tetragonal UCoP2 (P4/nmm, no. 129) by DFT (PBEsol) → average volume per atom 15.1 Å^3/atom
triclinic Ba2Ga2Al2Se5S3 (P1, no. 1) by PET-OMAD-S+D3(BJ) (machine-learned potential) → average volume per atom 25.5 Å^3/atom
rhombohedral Fr2KAl3F12 (R-3m, no. 166) by DFT (r2SCAN) → average volume per atom 15.4 Å^3/atom
monoclinic Na2CeAcTe4 (P2/m, no. 10) by r2SCAN+rVV10 → average volume per atom 34.9 Å^3/atom
rhombohedral NiAg2Mn2O6 (R3, no. 146), external pressure of 4 GPa by SevenNet-0 (machine-learned potential) → average volume per atom 11.6 Å^3/atom
monoclinic NiMn10N8 (C2/m, no. 12) by DFT (r2SCAN) → average volume per atom 10.0 Å^3/atom
BaMgF4 (Cmcm) by PET-MAD-S 1.6 (machine-learned potential) → average volume per atom 14.2 Å^3/atom [experiment: BaMgF4 (Cmc21): volume 14.53 Å³/atom (250 K, diffraction)]
tetragonal CrNiIr2 (P4/mmm, no. 123) by DFT (r2SCAN) → average volume per atom 12.9 Å^3/atom
Ca5Ir19P12 (P-62m) by DFT (r2SCAN) → average volume per atom 15.1 Å^3/atom [experiment: volume 15.05 Å³/atom (diffraction)]
Ta2Ru3Ga (Cmmm) by DFT (r2SCAN) → average volume per atom 15.0 Å^3/atom
orthorhombic La2GeSi2 (Cmcm, no. 63) by DFT (r2SCAN) → average volume per atom 23.9 Å^3/atom
triclinic Cr6CN (P-1, no. 2) by DFT (r2SCAN) → average volume per atom 11.3 Å^3/atom